Calculated properties

crystal  symmetry  case  functional  remark  result  experiment
B2AsSb  R3m  -1.5% uniaxial strain along [0001]  DFT (PBEsol)  -  avg. transverse strain εT 0.199 %  -
ordered In₀.₅Ga₀.₅O  -  freestanding sheet, bilayer, 180° twist, O on top of In  optB88-vdW  -  bilayer binding energy 0.820 J m⁻²  -
Fe₂CaP₂  I4/mmm, no. 139  -  DFT (PBEsol)  -  lowest optical phonon frequency at Γ 204 cm^-1; highest Γ-point phonon frequency without LO–TO splitting 427 cm^-1; phonon ω_rms 295 cm^-1  -
Hg3SnF6  Pa-3  -  DFT (r2SCAN)  -  mass per unit volume 6.98 g/cm³; energy above the lowest-energy combination of other phases 66 meV per atom; cohesive energy Ec 2.86 eV atom⁻¹  -
MnHf  Pm3̄m, no. 221  -  DFT (r2SCAN)  -  calculated band gap 0.00 eV  -
Ta₂HfCN₂  P3m1, no. 156  -  PET-MAD-S 1.6 (machine-learned potential)  -  compression modulus 236 GPa  -
Hf₃Lu₄O₁₂  P1̄, no. 2  -  r2SCANh  -  formation energy from the elements -3.88 eV atom⁻¹  -
SnZn₂GeN₄  Pmn2₁, no. 31  temperature: 300, mass of: Ge, mass: 118.7  Boltzmann equation in r2SCAN, with Ge's mass set to 118.7  -  r2SCAN Boltzmann-transport lattice thermal conductivity κ_lat at 300 K, averaged over x, y and z, with the mass of one element artificially changed 49.55 W/(m K); largest eigenvalue of κ_lat (r2SCAN, phonon BTE, T = 300 K, one element's mass altered) 54.29 W/(m K); r2SCAN BTE phonon thermal conductivity κph in the direction of poorest heat conduction at 300 K, with one element assigned a different mass 41.96 W/(m K); κL,max/κL,min at 300 K (r²SCAN, BTE, mass of one element modified) 1.29; κ_lat (avg., isotopically pure, 300 K, r2SCAN-BTE, mass of one element modified) 57.02 W/(m K); r²SCAN BTE mode-averaged phonon linewidth normalized by frequency at 300 K with mass substitution on one element 0.4 %  -
Mn₃Mg₂Se₃S₂  I4/mmm, no. 139  -  DFT (r2SCAN)  -  highest magnetic moment on any atom 4.36 μB; magnetization 0.00 T; E(lowest non-FM order) − E(FM) -81 meV per magnetic atom  -
MnFeNi  P3m1  (11-20) surface, 4.9 Å film  DFT (PBEsol)  doubtful  avg. NN distance rNN 2.282 Å; separation of the film's two opposite outermost atomic planes 3.490 Å; closest atom–atom distance 2.248 Å  -
Al₃ZnLa  I4mm, no. 107  -  DFT (PBEsol)  -  square-wire resistivity ρ (w = 8 nm, T = 300 K) 54.4 μΩ cm  -
AlBNAs  R3m  -  HSE06@PBE  -  calculated band gap 0.96 eV  -
Co₃MoTaSi  P6₃mc, no. 186  -  DFT (r2SCAN)  -  formation energy from the elements -0.29 eV atom⁻¹  -
MnAlO₄H₂  Pm, no. 6  -  DFT (r2SCAN)  -  highest magnetic moment on any atom 3.24 μB; magnetization 0.00 T; E(lowest non-FM order) − E(FM) -48 meV per magnetic atom  -
ThBa₂P₂  P3̄m1, no. 164  -  r2SCAN+rVV10  -  mass per unit volume 5.14 g/cm³; cohesive energy Ec 4.88 eV atom⁻¹; total DOS at the Fermi energy 0.531 per eV per atom  -
RbBr₃  P2₁, no. 4  -  DFT (r2SCAN)  -  mass per unit volume 3.60 g/cm³; energy above the lowest-energy combination of other phases 14 meV per atom; cohesive energy Ec 2.24 eV atom⁻¹  -
Y6Bi2Se5S7  Pm  -  r2SCAN+D4  -  volume per atom 27.9 Å3/atom  -
Ca3NSb  Pm-3m  -1% biaxial strain in the (111) plane  DFT (PBEsol)  doubtful: the gap is so narrow that the bands may be inverted  CBM effective mass 0.12 m_0  -
antifluorite Rb2Te  Fm-3m  -  DFT (PBE)  -  volume per atom 53.0 Å3/atom  -
InTl₃Te₃  P1̄, no. 2  -  r2SCAN+rVV10  -  compression modulus 21 GPa  -
Fe₂Cu₄K₃S₆  C2/m, no. 12  -  DFT (r2SCAN)  -  mass per unit volume 3.84 g/cm³; energy above the lowest-energy combination of other phases -4 meV per atom; cohesive energy Ec 3.84 eV atom⁻¹  -
TlKCl₂  P4/mmm, no. 123  -  hybrid DFT (HSE06)  -  calculated band gap 3.42 eV  -
AlGa₅P₃As₃  Cm, no. 8  uniaxial [100] strain of +2%  DFT (LDA)  -  CBM effective mass 0.08 m_0  -
CuAu-ordered Al₀.₅Ga₀.₅As  -  -  PET-OMAD-S (machine-learned potential)  -  shear sound speed (polycrystalline) 2.865 km s⁻¹; Debye temperature (elastic) 334.2 K  -
1% CdTe-alloyed ZnTe (dopant: As at 10^17.5/cm³, T_growth: 950 °C, anion share: 0.5, hydrogen pressure during growth: 10^0 bar)  -  -  Ours   (r2SCAN)  in holes, at the solubility limit  common logarithm of the doping limit per cubic centimetre 20.16  -
ordered Mg₀.₅Zn₀.₅Se  R3m, no. 160  -  DFT (PBE)  -  mh* (harmonic average over directions) 0.321 m_0  -
NiRuSi₂  P2₁, no. 4  -  DFT (PBE)  -  volume per atom 12.4 Å3/atom  -
AlGaSbAs  I2₁2₁2₁, no. 24  -  PBEsol+D3  doubtful: it includes the strain energy of another functional's geometry  formation energy from the elements -0.21 eV atom⁻¹  -
AcCdCu₂Ba₂O₇  Pmmm, no. 47  -  PET-OMat, harmonic (on a structure that the potential relaxed and DFT didn't)  -  lowest Γ-point optical phonon frequency from a machine-learned potential (negative if imaginary) -76 cm^-1; highest Γ-point phonon frequency without LO-TO splitting (machine-learning potential) 613 cm^-1; minimum phonon frequency over cell-doubling q-points with a machine-learned interatomic potential (negative values denote imaginary frequencies) -113 cm^-1; wavenumber of the largest imaginary mode from a machine-learned force field (written as negative, 0 if absent) -113 cm^-1; MLIP maximum phonon frequency 622 cm^-1  -
MoK₂Cl₆  P4/mnc, no. 128  -  r2SCAN+U+rVV10  -  highest magnetic moment on any atom 1.44 μB; magnetization 0.00 T; E(lowest non-FM order) − E(FM) -3 meV per magnetic atom  -
TiGeSi₂N₄O₂  P1, no. 1  -  LAK  doubtful: it includes the strain energy of another functional's geometry  formation energy from the elements -1.60 eV atom⁻¹  -
rock-salt SrTe  -  -  GW (G₀W₀@PBE)  -  calculated lowest direct bandgap 3.596 eV  smallest direct gap 3.6 eV (optical spectroscopy)